First-principles data

r2SCAN+rVV10 predicts that NdGaTe$_2$ (011) (space group P2$_1$/m) has a surface energy of 0.58 J/m2.

DFT-LDA predicts that KAuS$_2$ (space group Cmcm) (with the lattice vectors of RbAuS$_2$) has a hole mass (harmonic mean over directions) of 1.200 m_e.

r2SCAN+rVV10 gives BaZnMnSe$_3$ (space group Cmcm) a calculated band gap of 1.61 eV.

PET-OMAD-S (machine-learned potential) predicts that KTlSeS (space group Ima2) has a bulk modulus of 22 GPa.

r2SCAN meta-GGA predicts that cubic antiperovskite Sr$_3$SnO has a density of 4.825 g/cm³, a mean distance to the nearest neighbour of 2.790 Å, a lattice constant a of 5.153 Å and a mean distance from Sr to its 2 nearest neighbours of 2.576 Å. When it is measured, the density is 4.78 g/cm³ (perovskite type) and a = 5.139 Å (cubic antiperovskite, single crystal, literature diffraction value).

r2SCAN meta-GGA predicts that ScSnO$_2$ (0001) (space group R$\bar{3}$m) (outermost layer half a layer of Sn, subsurface O) has a surface energy of 0.77 J/m2.

r2SCAN meta-GGA gives Ba$_2$AuGa$_2$ (space group C2/c) a states at the Fermi level per eV per atom of its element (Ba 5d) of 0.51, a states at the Fermi level per eV per atom of its element (Au 5d) of 0.055, a states at the Fermi level per eV per atom of its element (Ga 4s) of 0.023 and a states at the Fermi level per eV per atom of its element (Ga 4p) of 0.40.

r2SCAN+rVV10 predicts that La$_2$GeS (space group R$\bar{3}$m) has a mean Bader basin volume (La) of 23.4 Å³, a mean Bader basin volume (Ge) of 35.5 Å³ and a mean Bader basin volume (S) of 30.5 Å³.